Crystal & Space group & lab value & Theory & Remark & Result \\
\hline
Ti(10-11) contact to single-layer HfS$_{2}$ & - & - & r²SCAN+rVV10 with HSE06 band edges & the sheet didn't stay whole; this method failed a lab check: a barrier's change between two contacts, against spectra & Schottky barrier height for electrons 0.515 eV; Schottky barrier height for holes 1.538 eV \\
MgCdPbZnSe$_{4}$ & I-4 & - & DFT (r2SCAN) & - & calculated electronic band gap 1.61 eV \\
Pb$_{3}$CdSe$_{4}$ & R-3m & - & r²SCAN+rVV10 & - & Cd–Se nearest-neighbor distance 2.88 Å; Pb–Se nearest-neighbor distance 3.05 Å \\
ordered Ba$_{0.5}$Ca$_{0.5}$Te & R-3m & - & r²SCAN+rVV10 & - & heat capacity per unit mass at constant volume and 298 K 0.225 J/g·K \\
Ag$_{3}$AuSe$_{2}$ & R32 & Ag3AuSe2 (I4132): volume 20.52 Å³/atom (diffraction) & r²SCAN+SOC & - & average volume per atom 22.3 Å^3/atom \\
BaTcO$_{4}$Cl & C2/m & - & DFT (r2SCAN) & - & electron density-of-states effective mass 5.2 m_e; effective density of states for electrons at T = 300 K 3e+20 cm^-3; CB1–CB2 separation 0.02 eV; hole effective mass m$_{h}$* 3.3 m_e; hole density-of-states effective mass 11 m_e; VB effective density of states at 300 K 9.4e+20 cm^-3 \\
CuAu$_{3}$Zn$_{8}$ & Fmmm & - & DFT (r2SCAN) & - & ε′(633 nm) -19; imaginary part of the dielectric constant at a wavelength of 633 nm 14 \\
dipotassium sulfite & P-3m1 & - & DFT (r2SCAN) & - & shear modulus G 12 GPa; elastic modulus 32 GPa \\